Simulation summary

V5O12 [P21/c]
functional: a learned potential, harmonic, at constant volume, without any electrons' part, on a structure that the potential relaxed and DFT didn't
harmonic phonon heat capacity at 298 K calculated with a machine-learned potential: 308 J/(mol K)

NiPd3 [#58]
functional: r2SCAN meta-GGA
distance to the convex hull: 33 meV/atom
cohesive energy per atom: 4.23 eV atom⁻¹
density of states at the Fermi energy: 0.72 per eV per atom
bare linear specific-heat coefficient γb: 6.84 mJ/(mol K²)
calculated density: 11.09 g/cm^3

BaNiSi [#129]
functional: r²SCAN+rVV10
distance to the convex hull: 22 meV/atom
cohesive energy per atom: 4.50 eV atom⁻¹
density of states at the Fermi energy: 0.52 per eV per atom
bare linear specific-heat coefficient γb: 3.69 mJ/(mol K²)
calculated density: 4.68 g/cm^3

AlN [F-43m]
functional: DFT (PBEsol)
mean coefficient of linear thermal expansion at T = 300 K: 3.089 10⁻⁶/K
macroscopic Grüneisen parameter at 300 K: 0.776
constant-pressure heat capacity at 300 K: 30.58 J/(mol K)
third-law entropy at 298.15 K: 20.58 J/(mol K)
experiment: AlN (P63mc): heat capacity 30.2 J/(mol K) (ceramic, 300 K), standard entropy 20.2 J/(mol K) (single crystal, 298 K); AlN (hexagonal, P63mc): linear thermal expansion coefficient 4 10⁻⁶/K (single crystal, whisker)

Li4N6Si2Sr3 [#12]
functional: r2SCAN meta-GGA
vibrational entropy at 50 K: 20 J/(mol K)
vibrational entropy at 100 K: 64 J/(mol K)
vibrational entropy at 200 K: 168 J/(mol K)
vibrational entropy at 298 K: 262 J/(mol K)
vibrational entropy at 600 K: 480 J/(mol K)
vibrational entropy at 1000 K: 660 J/(mol K)

CaCuGa4 [Cmcm], element: Ga
functional: r²SCAN, harmonic
upper edge divided by lower edge of the lowest-frequency gap in the r2SCAN phonon spectrum (set to 1 without a gap): 1
DFT-r2SCAN zero point energy: 25.7 meV/atom
vibrational contribution to the entropy at 298 K using the r²SCAN functional: 228.0 J/(mol K)
average vibrational frequency of Ga (r2SCAN): 123 cm⁻¹
gallium mean force constant ⟨F⟩ calculated with r2SCAN: 74 N/m
1D u_rms(Ga) at 0 K (r2SCAN): 0.0489 angstrom

C2CoSc [#129]
functional: PBEsol+DMFT
electronic specific heat coefficient Cel/T: 1.592 mJ/(mol K²)

AlHO4Si phase Egg
functional: r2SCAN meta-GGA
heat capacity Cv at 50 K: 2.8 J/(mol K)
heat capacity Cv at 100 K: 16.8 J/(mol K)
heat capacity Cv at 200 K: 59.5 J/(mol K)
heat capacity Cv at 298 K: 93.1 J/(mol K)
heat capacity Cv at 600 K: 139.3 J/(mol K)
heat capacity Cv at 1000 K: 157.5 J/(mol K)

CaAl3 [P63/mmc]
functional: r2SCAN meta-GGA
distance to the convex hull: 12 meV/atom
cohesive energy per atom: 3.47 eV atom⁻¹
density of states at the Fermi energy: 0.42 per eV per atom
bare linear specific-heat coefficient γb: 4.00 mJ/(mol K²)
calculated density: 2.47 g/cm^3

In3PdSc8 [#186]
functional: r2SCAN meta-GGA
distance to the convex hull: 3 meV/atom
cohesive energy per atom: 4.15 eV atom⁻¹
density of states at the Fermi energy: 0.49 per eV per atom
bare linear specific-heat coefficient γb: 13.7 mJ/(mol K²)
calculated density: 4.98 g/cm^3

Ti3ZnIn2 [P4/mmm]
functional: PBEsol+DMFT
electronic specific heat coefficient Cel/T: 22.866 mJ/(mol K²)

WMo2Cr [P4/mmm]
functional: DFT (PBEsol)
third-law entropy at 298.15 K: 116.12 J/(mol K)

Co3NiTe8 [#148]
functional: PBEsol+DMFT
electronic specific heat coefficient Cel/T: 27.41 mJ/(mol K²)

AgBa2GePd6 [#12]
functional: r2SCAN meta-GGA
distance to the convex hull: 54 meV/atom
cohesive energy per atom: 4.05 eV atom⁻¹
density of states at the Fermi energy: 0.34 per eV per atom
bare linear specific-heat coefficient γb: 8.0 mJ/(mol K²)
calculated density: 8.17 g/cm^3

amorphous Ge31Te69
functional: r²SCAN+rVV10
remark: a learned potential made the glass
S_vib(300 K): 5.69 k_B per atom
zero-point energy: 20.2 meV/atom

AgO7P2Sc [#14]
functional: r2SCAN meta-GGA
heat capacity Cv at 50 K: 40 J/(mol K)
heat capacity Cv at 100 K: 84 J/(mol K)
heat capacity Cv at 200 K: 145 J/(mol K)
heat capacity Cv at 298 K: 183 J/(mol K)
heat capacity Cv at 600 K: 238 J/(mol K)
heat capacity Cv at 1000 K: 260 J/(mol K)

Ba3Zn3In8 [Immm]
functional: r2SCAN meta-GGA
distance to the convex hull: 112 meV/atom
cohesive energy per atom: 2.50 eV atom⁻¹
density of states at the Fermi energy: 0.29 per eV per atom
bare linear specific-heat coefficient γb: 9.7 mJ/(mol K²)
calculated density: 6.56 g/cm^3

La2NiPdSb2 [#187]
functional: PBEsol+DMFT
electronic specific heat coefficient Cel/T: 6.600 mJ/(mol K²)

La2PdS5Zr [#36]
functional: r2SCAN meta-GGA
distance to the convex hull: 72 meV/atom
cohesive energy per atom: 5.58 eV atom⁻¹
density of states at the Fermi energy: 0.06 per eV per atom
bare linear specific-heat coefficient γb: 1.26 mJ/(mol K²)
calculated density: 5.43 g/cm^3

YZn2 [Imma]
functional: PET-MAD corrected by r²SCAN, by thermodynamic integration
DFT-corrected MLIP melting temperature: 1437 K
ΔH_fus (DFT-corrected potential): 57.3 kJ/mol
volume change on melting (DFT-corrected potential): 4.4 %

Ag3Au2Zn2 [#71]
functional: r2SCAN meta-GGA
distance to the convex hull: 61 meV/atom
cohesive energy per atom: 2.71 eV atom⁻¹
density of states at the Fermi energy: 0.31 per eV per atom
bare linear specific-heat coefficient γb: 5.11 mJ/(mol K²)
calculated density: 12.06 g/cm^3
ΔHf (incl. SOC): -0.087 eV atom⁻¹

CuGeRh2 [#225]
functional: r2SCAN meta-GGA
distance to the convex hull: 0.0 meV/atom
cohesive energy per atom: 5.06 eV atom⁻¹
density of states at the Fermi energy: 0.36 per eV per atom
bare linear specific-heat coefficient γb: 3.40 mJ/(mol K²)
calculated density: 10.88 g/cm^3

CrNp2Te6Tl3 [#12]
functional: r²SCAN+rVV10
distance to the convex hull: 48 meV/atom
cohesive energy per atom: 3.75 eV atom⁻¹
density of states at the Fermi energy: 0.09 per eV per atom
bare linear specific-heat coefficient γb: 2.5 mJ/(mol K²)
calculated density: 7.92 g/cm^3
ΔHf (incl. SOC): -0.708 eV atom⁻¹

orthorhombic B2Ru, +1.5% shear, axes [001] and [100]
functional: PBEsol+DMFT
electronic specific heat coefficient Cel/T: 1.458 mJ/(mol K²)
experiment: B2Ru (Pmmn): Sommerfeld coefficient 1.65 mJ/(mol K²) (from 0.085 to 3 K, from the heat capacity, on a polycrystal)

LaFe3(BO3)4 [R32]
functional: r²SCAN+U
heat capacity Cv at 50 K: 38 J/(mol K)
heat capacity Cv at 100 K: 120 J/(mol K)
heat capacity Cv at 200 K: 246 J/(mol K)
heat capacity Cv at 298 K: 318 J/(mol K)
heat capacity Cv at 600 K: 424 J/(mol K)
heat capacity Cv at 1000 K: 468 J/(mol K)

NiPW [#189]
functional: r2SCAN meta-GGA
distance to the convex hull: 52 meV/atom
cohesive energy per atom: 5.69 eV atom⁻¹
density of states at the Fermi energy: 0.80 per eV per atom
bare linear specific-heat coefficient γb: 5.64 mJ/(mol K²)
calculated density: 12.45 g/cm^3
ΔHf (incl. SOC): -0.335 eV atom⁻¹

FeMn3NiSi5 [#19], double counting: fixed, bands: pbesol, kelvin: 600
functional: PBEsol+DMFT at 600 K with a fixed double counting
DMFT magnetic-ion character of the band-edge states (lesser of the two edge values, 0 if there is no gap or a broad band defines it): 0.00 %
electronic heat capacity coefficient by DMFT: 49 mJ/(mol K²)

B4NiZr [#55]
functional: r2SCAN meta-GGA
distance to the convex hull: 8 meV/atom
cohesive energy per atom: 6.46 eV atom⁻¹
density of states at the Fermi energy: 0.29 per eV per atom
bare linear specific-heat coefficient γb: 4.08 mJ/(mol K²)
calculated density: 6.03 g/cm^3

AlCrS3 [#36]
functional: r²SCAN+rVV10
vibrational entropy at 50 K: 6.0 J/(mol K)
vibrational entropy at 100 K: 27.0 J/(mol K)
vibrational entropy at 200 K: 75.0 J/(mol K)
vibrational entropy at 298 K: 114.0 J/(mol K)
vibrational entropy at 600 K: 194.0 J/(mol K)
vibrational entropy at 1000 K: 256.0 J/(mol K)

F12Fr4Hg3Rb [#229]
functional: r2SCAN meta-GGA
heat capacity Cv at 50 K: 246 J/(mol K)
heat capacity Cv at 100 K: 368 J/(mol K)
heat capacity Cv at 200 K: 448 J/(mol K)
heat capacity Cv at 298 K: 472 J/(mol K)
heat capacity Cv at 600 K: 492 J/(mol K)
heat capacity Cv at 1000 K: 496 J/(mol K)

TiW8 [#139]
functional: r2SCAN meta-GGA
distance to the convex hull: 0.0 meV/atom
cohesive energy per atom: 7.66 eV atom⁻¹
density of states at the Fermi energy: 0.31 per eV per atom
bare linear specific-heat coefficient γb: 6.48 mJ/(mol K²)
calculated density: 17.67 g/cm^3
ΔHf (incl. SOC): -0.050 eV atom⁻¹

L10 VIr [P4/mmm], +5.4% shear strain between [110] and [001]
functional: PBEsol+DMFT
electronic specific heat coefficient Cel/T: 6.626 mJ/(mol K²)